Computed values

1. Mg3Rh5Si2 (P4/mbm): r²SCAN Rh 4d orbital occupancy per atom 8.7, rhodium 4d band centre (filled states only, Fermi level at zero) -2.69 eV, Si 3p orbital occupancy per atom 2.8, silicon 3p band centre (filled states only, Fermi level at zero) -4.70 eV
2. Hf2WSb (P4/mmm): PET-OMat-S (machine-learned potential) lowest optical phonon frequency at Γ (imaginary shown as negative) 91.05 cm⁻¹
3. CoPdIrO6 (P-31c): r2SCAN+U Drude plasma energy ħΩ_p 0.36 eV, rms Fermi velocity ⟨v_F²⟩^(1/2) 0.95 ×10⁵ m/s, resistivity–mean free path product (ρλ) 456 ×10⁻¹⁶ Ω m², min. plasma freq. 0.21 eV, Drude plasma energy (maximum over directions) 0.41 eV, product of bulk resistivity and mean free path (ρ_0λ) along the optimal axis 379 ×10⁻¹⁶ Ω m²
4. Hg(OH)F (P212121): r²SCAN Hg 5d orbital occupancy per atom 9.8, normalized first moment of the occupied Hg 5d projected density of states about the VBM -4.61 eV, O 2p orbital occupancy per atom 5.1, normalized first moment of the occupied O 2p projected density of states about the VBM -3.59 eV, H 1s orbital occupancy per atom 0.3, normalized first moment of the occupied H 1s projected density of states about the VBM -6.28 eV
5. C8H10Br2CdN6O2 (P-1): r2SCAN+rVV10 energy above the convex hull 99 meV per atom, cohesive energy (E_coh) 4.65 eV per atom, volumetric mass density 2.52 g/cm3
6. Ba2LaFe3O8 (P4/mmm): r2SCAN+U B/G 1.95, longitudinal elastic wave velocity (v_l) 6.15 km s⁻¹, S-wave velocity V_S 3.40 km s⁻¹, Debye sound velocity v_D 3.78 km s⁻¹, characteristic Debye temperature Θ 473 K, minimum lattice thermal conductivity κ_min 1.3 W/m-K
7. Na2SO3(0001) surface (P-3): r2SCAN+rVV10 surface IP 4.5 eV
8. SrAs (P-62m): r2SCAN and r2SCAN+rVV10 largest electro-optic tensor element r_ij 0.38 pm/V, largest product of the cubed refractive index and the Pockels coefficient 5.67 pm/V, largest n³r divided by the dielectric constant along the field 0.61 pm/V
9. LiCeCuP2 (P3m1): r²SCAN m_n* parallel to the (001) plane 23 mₑ, electron effective mass along [001] 8.9 mₑ
10. Gd2H2I3Cl (P3m1): r2SCAN+rVV10 shifted to the HSE06 gap index of refraction at 589 nm for light polarized perpendicular to the c-axis 2.24, refractive index along the c axis at 589 nm 2.19
11. LaPtIn4Ga2 (P4/mmm): r²SCAN electronic density of states near the Fermi level (within about 0.2 eV) 0.274 states/eV per atom
12. NiSn4 (P4/mmm): r²SCAN spectral extent of optical hyperbolicity 0.00 eV, mean imaginary part of the interband dielectric function from 800 to 2500 nm 47
13. orthorhombic perovskite BaCeO3(101) surface (Pnma): r²SCAN specific surface energy 0.8 J m⁻²
14. Zr3Pd4Bi4 (I-42m), free holes: HSE06 + spin-orbit coupling thermopower at 600 K for a doping level of 1e+18 cm⁻³ 478 uV/K, thermopower at 600 K for a doping level of 1e+19 cm⁻³ 456 uV/K, thermopower at 600 K for a doping level of 1e+20 cm⁻³ 266 uV/K, thermopower at 600 K for a doping level of 1e+21 cm⁻³ 108 uV/K
15. Tl2AgICl4 (P2/m): r2SCAN+rVV10 effective electron mass m*_e (∥ [10−1]) 0.15 mₑ, b-axis electron effective mass 3.6 mₑ, effective electron mass at 25° to the a* axis 6.6 mₑ
16. Y3Rh4In (P4/mmm): r²SCAN resistivity–mean free path product along the worst axis 23.3 ×10⁻¹⁶ Ω m²
17. ScHfRuRh(331) surface (F-43m): r²SCAN specific surface energy 2.3 J m⁻²
18. Mg2Au8Ge (Immm): r²SCAN Ge quadrupolar coupling constant C_Q (absolute value) 51.8 MHz, highest-frequency Ge NQR line 8.62 MHz
19. ZnBeGe2N4 (I-4): r2SCAN+rVV10 volumetric mass density 5.63 g/cm3, ΔE vs. competing phases 37 meV per atom, cohesive energy (E_coh) 4.68 eV per atom
20. Ca2Sc6O (Fm-3m): PBEsol electronic density of states near the Fermi level (within about 0.2 eV) 1.525 states/eV per atom, polycrystalline shear modulus in the Voigt-Reuss-Hill approximation 16.65 GPa, Young's modulus (Voigt–Reuss–Hill average) 44.17 GPa, elastic constant C11 49.85 GPa, elastic constant C12 38.60 GPa, elastic constant C44 33.09 GPa
21. Nb4GaC3 (P63/mmc): r²SCAN ε″ (interband, 0.5 eV) 38, ε″ (interband, 0.75 eV) 17, ε″ (interband, 1 eV) 13, ε″ (interband, 1.25 eV) 21, ε″ (interband, 1.5 eV) 33, ε″ (interband, 2 eV) 38
22. monoclinic CoGe (C2/m), compare: structure: LDA against the same structure relaxed again relative energy ΔE_LDA with respect to the trial's reported lower-energy structure -12 meV per atom
23. C2H9N5O7 (P-1): SevenNet-0 (machine-learned potential) (remark: doubtful: it includes the strain energy of another functional's geometry) E_form -0.3 eV per atom
24. Er3Cu4Sn4 (Immm): r²SCAN ε″ (interband, 3 eV) 18, ε″ (interband, 5 eV) 8.6
25. PtS2 (R-3m), Li interstitial defect: DD-RSH-CAM ε(+1/0) − E_v 1.33 eV, E_c − ε(+1/0) 0.39 eV
26. La2Pd4SnP3 (P-4m2): r²SCAN reflectivity for light of wavelength 450 nm 42 %, reflectivity for light of wavelength 550 nm 48 %, reflectivity for light of wavelength 633 nm 47 %, reflectivity for light of wavelength 650 nm 47 %
27. Sc8C4N (R-3m): r²SCAN (remark: metallic, and in good metals electrons carry most of the heat) B/G 1.52, longitudinal elastic wave velocity (v_l) 7.81 km s⁻¹, S-wave velocity V_S 4.62 km s⁻¹, Debye sound velocity v_D 5.12 km s⁻¹, characteristic Debye temperature Θ 607 K, minimum lattice thermal conductivity κ_min 1.5 W/m-K
28. orthorhombic NiSi (Pnma), -1% biaxial strain parallel to (100): HSE06 V/N 12 A^3/atom; vs expt.: unstrained NiSi (Pnma): volume = 12.09 Å³/atom (diffraction)
29. Zn2GaV3O11 (P-1): r²SCAN G-modulus 41.9 GPa, elastic modulus 114 GPa, Poisson's ratio 0.36, volumetric mass density 4.31 g/cm3, bulk modulus of elasticity 136 GPa, universal anisotropy index A^U 0.28
30. Ti4Nb2Mn6In (R-3m): r²SCAN site magnetic moment (max.) 2.97 μB, magnetisation μ_0M 0.13 T, magnitude of the spin polarization at the Fermi level 17 %
31. Be5Te3Se2 (C2): HSE06 theoretical energy gap 2.8 eV
32. HgMgS (Hg fraction 0.891) (F-43m), disordered solid solution: HSE06 theoretical E_g^SOC 0.67 eV, theoretical band gap bowing parameter 0.97 eV